formula	symmetry	case	method	mean atomic volume [Å³/atom]	measured
Mg4Pd5Bi	P4/mmm	-	r²SCAN	16.8	-
Pt₂AuZn₃	P4/mmm	P = 3 GPa	HISS	14.5	-
Mg6S5Se	P-3m1	-	HSE	18.0	-
Be2F3I	Cm	+0.5% uniaxial strain along [010]	rev-vdW-DF2	19.1	-
Sr2Si3GeO10	P-1	-	MACE-MPA-0 (machine-learned potential)	11.4	-
Tl2TbYS4	P2/m	-	r2SCAN+rVV10	25.8	-
LuCu₂O₄	I4₁/a	-	r2SCAN+U+rVV10	10.4	-
Y3Ir2Cu	Pnma	-	r²SCAN	21.5	-
Co₃AgCu₃	Imm2	-	EAM (force field)	12.5	-
FeAl5	P-62m	no spin	r²SCAN	14.0	-
AgCNS	C2/c	P = 4 GPa	DFT-LDA	14.3	AgCNS (C2/c) at ambient pressure: volume 18.00 Å³/atom (293 K, diffraction)
NaH2N	C2	-	WC	9.8	NaH2N (Fddd): volume 11.79 Å³/atom (diffraction)